Calculated properties

Q: What does DFT-r2SCAN give for Ba(PF6)F (P-1)?
A: The electronic part of the relative permittivity (ε_el) is 2.10, the ionic dielectric constant is 4.94, the n is 1.45, the birefringence magnitude is 0.037, the electronic zero-frequency reflectivity R(0) is 0.034 and the electronic polarizability α_e is 7.77 Å³ per formula unit.

Q: What does r2SCAN+rVV10 give for ordered YCo2Si0.5Ge0.5As (Amm2)?
A: The cell volume per atom is 15.2 Å³/atom.

Q: What does DFT-HSE06 give for orthorhombic TiPd martensite (under +3.38% shear between [001] and [100])?
A: The wavenumber of the lowest-lying optical phonon at the Brillouin zone centre (negative if imaginary) is 81.68 cm⁻¹.

Task: estimate the r2SCAN+rVV10 with HSE06 band edges result for the orthorhombic AlInN2(010) [wurtzite (10-10)]/rhombohedral Ga2O3(01-12) heterojunction.
Answer: valence band offset (AlInN2 relative to Ga2O3) 1.74 eV and conduction band offset (AlInN2 relative to Ga2O3) -0.38 eV

Task: estimate the DFT-HSE06 result for Ra2CmSbO6 (Fm-3m).
Answer: calculated band gap 4.15 eV

Q: What does DFT-r2SCAN give for La2BeSiN (P2_1/m)?
A: The cell volume per atom is 20.4 Å³/atom.

Q: What does DFT-r2SCAN give for PtPd2Al (P4/mmm)?
A: The electronic DOS in a window of about ±0.2 eV centered on the Fermi energy is 0.748 states/eV per atom and the average Fermi velocity is 3.864 10⁵ m/s.

Task: estimate the r2SCAN+rVV10 and r2SCAN result for WTe2 (R3m).
Answer: elastic stiffness constant C11 139 GPa, elastic stiffness constant C12 27.3 GPa, elastic stiffness constant C13 13.2 GPa, elastic stiffness constant C33 38.4 GPa, elastic stiffness constant C44 14.5 GPa and elastic stiffness constant C14 3.3 GPa

Task: estimate the DFT-r2SCAN result for NbNi12Ge3 (P4/mmm).
Answer: bare conduction-electron plasma energy E_p 2.08 eV, lowest principal unscreened plasma frequency 1.15 eV, lowest-energy plasmon 18.01 eV, plasmonic quality factor −ε_1/ε_2 at 633 nm 0.42, total solar absorptance of an opaque surface 36 % and luminous transmittance of a 10 nm thick film 18 %

Q: What does r2SCAN shifted to the HSE06 gap give for Hf2CoIrSb2 (Pm)?
A: The index of refraction for b-polarized light (589 nm) is 4.81, the refractive index (589 nm, 4° from c) is 4.81 and the refractive index at 589 nm nearly normal to the bc plane is 4.83.

Q: What does DFT-r2SCAN give for Na2Lu2B2TeO10 (P2_1/c)?
A: The ratio of bulk to shear moduli (K/G) is 2.20, the longitudinal sound velocity is 5.58 km s⁻¹, the transverse wave speed c_T is 2.97 km s⁻¹, the average sound speed v_avg is 3.32 km s⁻¹, the Debye temperature (Θ_D) is 436 K and the lower limit of lattice thermal conductivity is 1.2 W/(m·K).

Task: estimate the LAK result for V2SnSb (Pmmm) (1/1 superlattice).
Answer: electronic DOS in a window of about ±0.4 eV centered on the Fermi energy 0.603 states/eV per atom

Task: estimate the r2SCAN+U result for BaGdFe2O5 (Pmma).
Answer: Fe a-axis RMS displacement at 298 K 0.071 angstrom, rms displacement of Fe along the b axis at 298 K 0.065 angstrom, u_rms of Fe along c at 298 K 0.068 angstrom, O a-axis RMS displacement at 298 K 0.087 angstrom, rms displacement of O along the b axis at 298 K 0.082 angstrom and u_rms of O along c at 298 K 0.101 angstrom

Q: What does Eliashberg theory (on r2SCAN's linear response, with PBEsol's spin-orbit correction) give for HfVSi (P4/nmm)?
A: The r2SCAN electronic specific heat coefficient γ, including any spin-orbit correction is 3.06 mJ/(mol K²), the r2SCAN superconducting critical temperature from the anisotropic Eliashberg equations with any spin–orbit coupling (SOC) correction applied is 0.0 K, the r2SCAN electron-phonon coupling constant λ including any spin-orbit correction is 0.18, the isotropic Eliashberg T_c (r2SCAN, SOC-corrected where applicable) is 0.0 K, the electron–phonon coupling constant times mean square phonon energy is 167 meV² and the r2SCAN logarithmically averaged phonon energy ħω_log, with the spin-orbit coupling correction if any is 25.1 meV.

Task: estimate the DFT-r2SCAN result for Hg3Tl3S (P2_1/m).
Answer: magnetic moment 0.00 μ_B/atom

Q: What does DFT-r2SCAN give for Y2RhAl3 (P6_3/mmc)?
A: The G is 65.3 GPa, the tensile modulus is 161 GPa, the Poisson ratio is 0.24, the ρ is 5.21 g/cc, the bulk modulus is 102 GPa and the universal elastic anisotropy index is 0.05.

Q: What does DFT-HSE06 give for B-Ta2O5 (C2/c)?
A: The calculated direct band gap is 4.94 eV and the calculated band gap in the presence of spin-orbit coupling is 4.70 eV.
Measurements on Ta2O5 (Amm2) find a band gap of 4.0 eV (powder, diffuse reflectance). Measurements on Ta2O5 (phase not stated) find a band gap of 4.0 eV (approximate).

Task: estimate the r2SCAN+rVV10 result for CaYRh (I4mm).
Answer: bare conduction-electron plasma energy E_p 3.39 eV, lowest principal unscreened plasma frequency 3.27 eV, lowest-energy plasmon 11.19 eV, plasmonic quality factor −ε_1/ε_2 at 633 nm 0.51, total solar absorptance of an opaque surface 43 % and luminous transmittance of a 10 nm thick film 42 %

Task: estimate the DFT-PBEsol result for Ti2AgAl3 (Cmmm) (-0.75% biaxial strain in the (010) plane).
Answer: wavenumber of the lowest-lying optical phonon at the Brillouin zone centre (negative if imaginary) 118.8 cm⁻¹

Q: What does DFT-r2SCAN give for BaPtSn2Ge (I4mm)?
A: The ΔH_f is -0.71 eV per atom.

Task: estimate the DFT-HSE06 result for Ti2NiAl3 (P6_3/mmc) (remark: doubtful).
Answer: cell volume per atom 14.8 Å³/atom

Task: estimate the DFT-r2SCAN result for Ca2Cu4AlGe3 (P-4m2).
Answer: hyperbolic spectral bandwidth Δ(ħω) 0.00 eV and average interband ε₂ between 800 and 2500 nm 25

Q: What does DFT-r2SCAN give for Tl2BeSnF6 (P1)?
A: The conduction-band effective mass is 1.10 m_e.

Task: estimate the DFT-r2SCAN result for Ta4CoCu (P4/mcc).
Answer: elastic stiffness constant C11 329 GPa, elastic stiffness constant C12 166 GPa, elastic stiffness constant C13 159 GPa, elastic stiffness constant C33 342 GPa, elastic stiffness constant C44 84.6 GPa and elastic stiffness constant C66 69.3 GPa

Task: estimate the PBEsol on HSE06 bands with spin–orbit coupling result for ordered Si0.5Ge0.5 (R-3m) (biaxial ε_∥ = -1.5%, (0001) plane).
Answer: spherically averaged electron mobility μ_n (300 K) 980.8 cm²/Vs, 300 K electron mobility averaged within the strain plane 891.8 cm²/Vs and electron mobility μ_⊥ (perpendicular to the strained plane, T = 300 K) 1159 cm²/Vs

Q: What does DFT-r2SCAN give for Y2RuZn2 (Immm)?
A: The partial DOS of Y 4d states at E_F per eV and Y atom is 0.73, the partial DOS of Ru 4d states at E_F per eV and Ru atom is 0.65 and the partial DOS of Zn 3d states at E_F per eV and Zn atom is 0.015.

Q: What does r2SCAN+U give for CrVO4-type TiPO4 (Cmcm)?
A: The electron effective mass m_e* along the a direction is 4.1 m_e, the m_e*[010] is 4.2 m_e and the conduction-band effective mass along c is 9.7 m_e.

Task: estimate the r2SCAN+U result for monoclinic CoV2O6.
Answer: E above hull 0.0 meV/atom and ρ 4.24 g/cc

Task: estimate the DFT-r2SCAN result for Ca2RhGa (P2_1/m).
Answer: occupation n_4d per Rh atom 8.8, occupied Rh 4d band center relative to the Fermi level -2.15 eV, occupation n_4s per Ga atom 1.5, occupied Ga 4s band center relative to the Fermi level -6.46 eV, occupation n_4p per Ga atom 2.7 and occupied Ga 4p band center relative to the Fermi level -2.20 eV

Task: estimate the SevenNet-0 (machine-learned potential) result for the neutral Mg vacancy in Mg2Rh5NiB2 (P4/mbm) (40-atom supercell, elemental reference states).
Answer: E_f 2.40 eV

Q: What does HSE06+D3(BJ) give for 4H-SnS2 (at 2 GPa)?
A: The calculated min. direct gap is 2.308 eV.
Experiment gives SnS2 (P-3m1) at ambient pressure a smallest direct gap of 2.88 eV (optical measurement).

Q: What does r2SCAN+U give for Mn2ZrF8 (I-4)?
A: The B_0 is 89 GPa.